| formula | space group | expt. | functional | result |
|---|---|---|---|---|
| Ni9Ge2As | P4/mmm, #123 | - | r²SCAN | E_hull 20 meV atom⁻¹; atomisation energy per atom 4.58 eV/atom; N(EF) 0.37 per eV per atom; γ_bare 10.6 mJ/(mol K²); calculated density 9.36 g/cm³ |
| eta-carbide Ni2W4C | - | - | r²SCAN | E_hull 2 meV atom⁻¹; atomisation energy per atom 7.04 eV/atom; N(EF) 0.53 per eV per atom; γ_bare 8.68 mJ/(mol K²); calculated density 16.15 g/cm³; formation enthalpy with spin-orbit coupling -0.061 eV/atom |
| GaIrNiCo | F-43m, #216 | - | r²SCAN | E_hull 70 meV atom⁻¹; atomisation energy per atom 5.01 eV/atom; N(EF) 0.49 per eV per atom; γ_bare 4.60 mJ/(mol K²); calculated density 12.62 g/cm³; formation enthalpy with spin-orbit coupling -0.167 eV/atom |
| SnAg3Cl8 | C222, #21 | - | r2SCAN+rVV10 | E_hull 13 meV atom⁻¹; atomisation energy per atom 2.83 eV/atom; N(EF) 0.43 per eV per atom; γ_bare 12.1 mJ/(mol K²); calculated density 4.08 g/cm³; formation enthalpy with spin-orbit coupling -0.869 eV/atom |
| Rh3Se2 | C2/c | - | r²SCAN | E_hull 110 meV atom⁻¹; atomisation energy per atom 4.51 eV/atom; N(EF) 0.65 per eV per atom; γ_bare 7.70 mJ/(mol K²); calculated density 9.63 g/cm³ |
| Y3RhPt8 | R3m | - | r²SCAN | E_hull 86 meV atom⁻¹; atomisation energy per atom 6.19 eV/atom; N(EF) 0.76 per eV per atom; γ_bare 21.5 mJ/(mol K²); calculated density 14.74 g/cm³; formation enthalpy with spin-orbit coupling -0.906 eV/atom |
| Pd8InGa2 | C2/m | - | r²SCAN | E_hull 35 meV atom⁻¹; atomisation energy per atom 4.23 eV/atom; N(EF) 0.36 per eV per atom; γ_bare 9.2 mJ/(mol K²); calculated density 10.95 g/cm³ |
| Pd2IrRuLa8 | P2/m, #10 | - | r²SCAN | E_hull 65 meV atom⁻¹; atomisation energy per atom 4.91 eV/atom; N(EF) 0.83 per eV per atom; γ_bare 23.6 mJ/(mol K²); calculated density 6.90 g/cm³; formation enthalpy with spin-orbit coupling -0.485 eV/atom |
| PtIr5W2 | Amm2, #38 | - | r²SCAN | E_hull 48 meV atom⁻¹; atomisation energy per atom 7.46 eV/atom; N(EF) 0.60 per eV per atom; γ_bare 11.20 mJ/(mol K²); calculated density 21.71 g/cm³; formation enthalpy with spin-orbit coupling -0.298 eV/atom |
| Hg5In4Cl4 | C2/m | - | r2SCAN+rVV10 | E_hull 61 meV atom⁻¹; atomisation energy per atom 2.07 eV/atom; N(EF) 0.15 per eV per atom; γ_bare 4.7 mJ/(mol K²); calculated density 7.46 g/cm³; formation enthalpy with spin-orbit coupling -0.559 eV/atom |
| InLa3Si | Fmm2, #42 | - | r²SCAN | E_hull 0.0 meV atom⁻¹; atomisation energy per atom 4.42 eV/atom; N(EF) 0.59 per eV per atom; γ_bare 6.95 mJ/(mol K²); calculated density 6.02 g/cm³ |
| Ag3Mg2Sr | Cmcm, #63 | - | r²SCAN | E_hull 55 meV atom⁻¹; atomisation energy per atom 2.49 eV/atom; N(EF) 0.43 per eV per atom; γ_bare 6.06 mJ/(mol K²); calculated density 5.30 g/cm³ |
| Ga8Cu4Ca | I4/mmm, #139 | - | r²SCAN | E_hull 51 meV atom⁻¹; atomisation energy per atom 3.29 eV/atom; N(EF) 0.25 per eV per atom; γ_bare 7.8 mJ/(mol K²); calculated density 7.09 g/cm³ |
| IrNiMgSc | F-43m, #216 | - | r²SCAN | E_hull 67 meV atom⁻¹; atomisation energy per atom 4.96 eV/atom; N(EF) 0.30 per eV per atom; γ_bare 2.84 mJ/(mol K²); calculated density 8.72 g/cm³; formation enthalpy with spin-orbit coupling -0.570 eV/atom |
| InCa3Sb2N | Immm, #71 | - | r2SCAN+rVV10 | E_hull 36 meV atom⁻¹; atomisation energy per atom 3.80 eV/atom; N(EF) 0.07 per eV per atom; γ_bare 1.19 mJ/(mol K²); calculated density 4.77 g/cm³; formation enthalpy with spin-orbit coupling -0.987 eV/atom |
| Pt3Pd4Mn2 | C2/m, #12 | - | r²SCAN | E_hull 34 meV atom⁻¹; atomisation energy per atom 4.80 eV/atom; N(EF) 0.90 per eV per atom; γ_bare 19.08 mJ/(mol K²); calculated density 13.82 g/cm³; formation enthalpy with spin-orbit coupling -0.357 eV/atom |
| Ca2PtIn | Amm2 | - | r²SCAN | E_hull 104 meV atom⁻¹; atomisation energy per atom 3.78 eV/atom; N(EF) 0.52 per eV per atom; γ_bare 4.88 mJ/(mol K²); calculated density 6.05 g/cm³; formation enthalpy with spin-orbit coupling -0.698 eV/atom |
| In3Sr9N2 | P-3m1, #164 | - | r²SCAN | E_hull 0.0 meV atom⁻¹; atomisation energy per atom 2.94 eV/atom; N(EF) 0.12 per eV per atom; γ_bare 4.1 mJ/(mol K²); calculated density 4.19 g/cm³ |
| In3Ti7 | C2/m, #12 | - | r²SCAN | E_hull 30 meV atom⁻¹; atomisation energy per atom 4.18 eV/atom; N(EF) 0.62 per eV per atom; γ_bare 14.6 mJ/(mol K²); calculated density 6.09 g/cm³ |
| Y3CSe2 | Fddd, #70 | - | r²SCAN | E_hull 0.0 meV atom⁻¹; atomisation energy per atom 5.82 eV/atom; N(EF) 0.28 per eV per atom; γ_bare 3.90 mJ/(mol K²); calculated density 5.65 g/cm³ |
| AuMgBiTe3 | P21/m, #11 | - | r2SCAN+rVV10 | E_hull 99 meV atom⁻¹; atomisation energy per atom 2.98 eV/atom; N(EF) 0.26 per eV per atom; γ_bare 3.66 mJ/(mol K²); calculated density 7.66 g/cm³; formation enthalpy with spin-orbit coupling -0.343 eV/atom |
| Al2Au2Ba | I4/mmm, #139 | - | r²SCAN | E_hull 24 meV atom⁻¹; atomisation energy per atom 3.88 eV/atom; N(EF) 0.53 per eV per atom; γ_bare 6.20 mJ/(mol K²); calculated density 8.29 g/cm³; formation enthalpy with spin-orbit coupling -0.692 eV/atom |
| CuPt2La2 | Immm, #71 | - | r²SCAN | E_hull 99 meV atom⁻¹; atomisation energy per atom 5.54 eV/atom; N(EF) 0.72 per eV per atom; γ_bare 8.50 mJ/(mol K²); calculated density 10.92 g/cm³; formation enthalpy with spin-orbit coupling -0.903 eV/atom |
| In4IrY | Pmma, #51 | - | r²SCAN | E_hull 72 meV atom⁻¹; atomisation energy per atom 3.93 eV/atom; N(EF) 0.31 per eV per atom; γ_bare 4.38 mJ/(mol K²); calculated density 9.06 g/cm³; formation enthalpy with spin-orbit coupling -0.449 eV/atom |
| PdAsS | Pmn21, #31 | - | r²SCAN | E_hull 26 meV atom⁻¹; atomisation energy per atom 3.69 eV/atom; N(EF) 0.55 per eV per atom; γ_bare 3.90 mJ/(mol K²); calculated density 6.40 g/cm³ |
| ThFe4Al8 | I4/mmm | - | r²SCAN | E_hull 0.0 meV atom⁻¹; atomisation energy per atom 4.46 eV/atom; N(EF) 0.49 per eV per atom; γ_bare 14.9 mJ/(mol K²); calculated density 5.69 g/cm³; formation enthalpy with spin-orbit coupling -0.356 eV/atom |
| Pd5PbSi | P4/mmm | - | r²SCAN | E_hull 0.0 meV atom⁻¹; atomisation energy per atom 4.50 eV/atom; N(EF) 0.15 per eV per atom; γ_bare 2.38 mJ/(mol K²); calculated density 11.27 g/cm³; formation enthalpy with spin-orbit coupling -0.485 eV/atom |
| Y3CSb | Cmmm, #65 | - | r²SCAN | E_hull 43 meV atom⁻¹; atomisation energy per atom 5.29 eV/atom; N(EF) 0.46 per eV per atom; γ_bare 5.45 mJ/(mol K²); calculated density 5.62 g/cm³; formation enthalpy with spin-orbit coupling -0.790 eV/atom |
| AlZn4La2Ge3 | P-4m2, #115 | - | r²SCAN | E_hull 36 meV atom⁻¹; atomisation energy per atom 3.41 eV/atom; N(EF) 0.25 per eV per atom; γ_bare 6.0 mJ/(mol K²); calculated density 6.61 g/cm³ |
| Nb3CrSe6 | P6322, #182 | - | r²SCAN | E_hull 0.0 meV atom⁻¹; atomisation energy per atom 4.82 eV/atom; N(EF) 0.23 per eV per atom; γ_bare 5.3 mJ/(mol K²); calculated density 6.58 g/cm³ |
| IrLaSi | P63/mmc, #194 | IrLaSi (P213): Sommerfeld coefficient 2.799 mJ/(mol K²) (at a low temperature, from the heat capacity, on a polycrystal) | r²SCAN | E_hull 83 meV atom⁻¹; atomisation energy per atom 6.26 eV/atom; N(EF) 0.74 per eV per atom; γ_bare 5.19 mJ/(mol K²); calculated density 9.09 g/cm³; formation enthalpy with spin-orbit coupling -1.018 eV/atom |
| Y2Co2Si2C | C2/m | - | r²SCAN | E_hull 0.0 meV atom⁻¹; atomisation energy per atom 5.63 eV/atom; N(EF) 0.50 per eV per atom; γ_bare 8.33 mJ/(mol K²); calculated density 5.65 g/cm³ |